Simulation summary

## K2TeI2Cl4 (space group Pnnm)
r2SCAN+rVV10 results
computed Kane energy of the transition across the least direct gap: 5.15 eV

## LaIrSi (space group I41md)
PBE results
energy of formation: -0.93 eV per atom

## rhombohedral MgSiO3 (space group R-3c)
PBE results
density: 3.90 g/cm³
energy above competing phases: 255 meV/atom
cohesive energy: 5.63 eV/atom
experiment: MgSiO3 (phase not stated): density 3.28 g/cm³

## LiPO3 (space group P64)
r2SCAN+rVV10 results
volume: 18.5 Å³ per atom
experiment: LiPO3 (P21/c): volume 11.91 Å³/atom (diffraction)

## Rh2TaIn (space group Fm-3m)
r2SCAN results
density: 12.90 g/cm³
cohesive energy: 5.78 eV/atom
states at Fermi level: 1.00 per eV per atom

## monoclinic Bi4O5Se (space group C2/c)
HSE06 results
computed least direct gap: 1.95 eV

## monoclinic Na2HfO3 (space group C2/m)
r2SCAN results
net moment: 0.00 μB per atom

## cubic RuBe (space group Pm-3m)
PBEsol results
energy of formation: -0.15 eV per atom

## hexagonal LiBC (space group P6_3/mmc)
PBEsol on HSE06 bands with spin–orbit coupling results
hole mobility at 300 K (in the basal plane): 107.1 cm²/(V s)
hole mobility at 300 K (along c): 107.7 cm²/(V s)
hole mobility at 300 K (along the stress): 107.1 cm²/(V s)
hole mobility at 300 K (across the stress, on average): 107.4 cm²/(V s)

## tetragonal CoCuAl (space group P4mm)
r2SCAN results
largest atomic moment: 1.60 μB
magnetisation: 0.34 T
size of the spin polarisation at Fermi level: 24 %
lead of parallel spins over the best other order: 14 meV per magnetic atom

## Fe2CoPd (space group P4/mmm), (110) surface, 7.8 Å film
PBE results
surface energy: 1.99 J/m²

## monoclinic ThPaPt2 (space group P2_1/m)
r2SCAN results
remark: the magnetic order is undecided
net moment: 0.00 μB per atom

## hexagonal K4BaS3 (space group P6_3/mmc)
r2SCAN+rVV10 results
volume: 32.4 Å³ per atom

## monoclinic LiBeSnF5 (space group C2/m)
r2SCAN+rVV10 results
density: 4.03 g/cm³
energy above competing phases: 98 meV/atom
cohesive energy: 4.63 eV/atom

## tetragonal La2O2Te (space group I4/mmm)
r2SCAN results
energy of formation: -3.30 eV per atom

## hexagonal Mg3Pd (space group P6_3/mmc)
r2SCAN results
width of the hyperbolic range of photon energy: 0.00 eV
chroma C*: 4
lightness L*: 84
redness a*: 3
yellowness b*: 3
least plasma energy over polarisations: 6.79 eV